Computed values

Task: estimate the r2SCAN+rVV10 result for monoclinic CaSn$_{5}$Te$_{6}$ (C2/m, monoclinic).
Answer: tellurium 5p band centre (filled states only, valence band top at zero) -2.91 eV

Q: What does r2SCAN give for BaPdGe3 (I4mm) (remark: without LO-TO splitting)?
A: The ω$_{max}$(Γ) is 199 cm^-1.

Q: What does r2SCAN+rVV10 give for monoclinic ZrTaSe$_{4}$ (C2/m, monoclinic)?
A: The DOS at the Fermi level is 0.35 per eV per atom.

Q: What does r2SCAN+U give for triclinic Li$_{4}$FeO$_{4}$ (P-1, triclinic)?
A: The hole effective mass at 4° from [011] is 1.9 m₀, the hole mass 6° off the bc-plane normal is 8.1 m₀ and the hole effective mass at 26° from [01−1] is 16 m₀.

Q: What does rigid-ion Morse (force field) give for CaSnO3 (R-3)?
A: The cell volume per atom is 13.4 Å³ per atom.
When CaSnO3 (R-3) is measured, the volume is 13.29 Å³/atom (diffraction).

Q: What does HSE06 give for a tungsten vacancy neighboring tantalum incorporated on the tungsten sublattice (V$_{\mathrm{W}}$–Ta$_{\mathrm{W}}$) in 2H-WS$_{2}$ (P6$_{3}$/mmc, hexagonal) (remark: Ta_W–v_W(-3) may not be converged)?
A: The E$_{b}$ for Ta$_{\mathrm{W}}$[1−] + V$_{\mathrm{W}}$[2−] -> (Ta$_{\mathrm{W}}$–V$_{\mathrm{W}}$)[3−] (isolated defects minus complex) is -0.62 eV.

Task: estimate the r2SCAN+rVV10 result for C36H26Cl2N2O8 (P-1).
Answer: V$_{zz}$ at the N nucleus 2.47 ×10²¹ V/m², asymmetry parameter η of the N EFG tensor 0.67, absolute value of the nuclear quadrupole coupling constant of nitrogen 1.22 MHz, highest N NQR frequency 1.12 MHz, V$_{zz}$ at the Cl nucleus 34.5 ×10²¹ V/m² and asymmetry parameter η of the Cl EFG tensor 0.15

Task: estimate the r2SCAN result for orthorhombic Sc$_{2}$PtSi (Amm2, orthorhombic).
Answer: Sc-3d N(E$_{F}$) per eV per Sc atom 0.49, Pt-5d N(E$_{F}$) per eV per Pt atom 0.14 and Si-3p N(E$_{F}$) per eV per Si atom 0.39

Task: estimate the PET-MAD-S 1.6 (machine-learned potential) result for MgPbZn2Te4 (Amm2).
Answer: frequency of the lowest Γ-point optical mode (negative values denote imaginary frequencies) 26.54 cm^-1

Q: What does r2SCAN give for rhombohedral Pt$_{2}$CuGe$_{4}$ (R-3m, rhombohedral)?
A: The worst-axis resistivity scaling figure of merit ρ$_{0}$ × λ is 16.8 ×10⁻¹⁶ Ω m².

Q: What does r2SCAN+U give for KAlVF6 (Imma)?
A: The V$_{zz}$ at the K nucleus is -0.42 ×10²¹ V/m², the asymmetry parameter η of the K EFG tensor is 0.11, the absolute value of the nuclear quadrupole coupling constant of potassium is 0.612 MHz, the highest K NQR frequency is 0.306 MHz, the V$_{zz}$ at the Al nucleus is 1.24 ×10²¹ V/m² and the asymmetry parameter η of the Al EFG tensor is 0.04.

Task: estimate the r2SCAN+rVV10 result for tetragonal In$_{2}$SiTe (I-42d, tetragonal) (temperature: 300).
Answer: lattice thermal conductivity along the most conductive direction at 300 K (BTE, r2SCAN) 6.50 W/(m K), average LTC at 300 K excluding isotope scattering, from r2SCAN Boltzmann transport calculations 6.24 W/(m K), r2SCAN BTE 4ph share of heat-carrying phonon scattering at T = 300 K 18.4 %, mean free path above which phonons carry half of the heat at 300 K (Boltzmann transport, r²SCAN) 95.8 nm, a-axis lattice thermal conductivity at 300 K (r2SCAN, phonon BTE) 6.50 W/(m K) and lattice contribution to the thermal conductivity along b at 300 K (Boltzmann transport, r2SCAN meta-GGA) 6.50 W/(m K)